Computed values

At the r2SCAN+rVV10 level, Na2MgSiS4 (space group C2) shows a volume of 22 Å³/atom.

According to r2SCAN+rVV10, thallous triiodide (space group R-3m) has a volume of 39 Å³/atom.

According to DFT-HSE06, Li5HF6 (space group P1) has a volume of 8 Å³/atom.

At the DFT-r2SCAN level, Zr5Ga2Si (space group I4/mcm) shows a volume of 20 Å³/atom.

According to MACE-MPA-0+D3(BJ) (machine-learned potential), WMoSe4 (space group P-6m2) has a volume of 20 Å³/atom.

At the DFT-r2SCAN level, GdTi3Te6 (space group R-3) shows a volume of 29 Å³/atom.

At the LDA+SOC level, rock-salt lead monoselenide shows a volume of 28 Å³/atom. When PbSe (Fm-3m) is measured, the volume is 28.45 Å³/atom (120 K, diffraction).

According to DFT-r2SCAN, quaternary Heusler TiFeCoAl has a volume of 12 Å³/atom.

At the DFT-r2SCAN level, MnGe2 (space group I4/mcm) shows a volume of 15 Å³/atom.

At the DFT-r2SCAN level, Pd2MnGe (space group P6_3/mmc) shows a volume of 16 Å³/atom.

At the PBE0 level, AgNbMoO6 (space group P-42_1m) shows a volume of 13 Å³/atom.

At the GFN1-xTB (tight binding) level, B2NP (space group Cm) (-0.75% uniaxial strain along [010]) shows a volume of 10 Å³/atom.

According to PET-OMat-S+D3(BJ) (machine-learned potential), zinc-blende cadmium(II) telluride (+0.75% biaxial strain in the (111) plane) has a volume of 35 Å³/atom. When unstrained CdTe (F-43m) is measured, the volume is 34.01 Å³/atom (diffraction).

According to DFT-r2SCAN, ordered InAs0.25P0.75 (space group I-42m) has a volume of 26 Å³/atom.

At the DFT-HSE06 level, CsRbLu2O4 (space group P6_3/mmc) shows a volume of 17 Å³/atom.

At the DFT-r2SCAN level, NiAs-type IrSn (space group P6_3/mmc) (no spin) shows a volume of 19 Å³/atom. When IrSn (P63/mmc) is measured, the volume is 19.05 Å³/atom (diffraction).

According to r2SCAN+U+rVV10, Sr7Cr2H2O9 (space group Immm) has a volume of 14 Å³/atom.

At the PET-OMat-S (machine-learned potential) level, Ba2CaN2 (space group I4/mmm) shows a volume of 27 Å³/atom.

At the Tersoff (force field) level, ordered Ge0.25Si0.75 (space group P3m1) (-1.5% uniaxial strain along [0001]) shows a volume of 20 Å³/atom.

At the r2SCAN+D4 level, ZnSbAs (space group Pna2_1) shows a volume of 27 Å³/atom.

According to DFT-r2SCAN, half-Heusler HoPdSb has a volume of 23 Å³/atom.

At the DFT-r2SCAN level, Hf4CuIn2 (space group Cmmm) shows a volume of 20 Å³/atom.

At the DFT-r2SCAN level, MgIr6 (space group R-3) shows a volume of 14 Å³/atom.

At the PBE+D3 level, zinc-blende magnesium telluride shows a volume of 34 Å³/atom. As measured, MgTe (P63mc) has a volume of 33.00 Å³/atom (diffraction).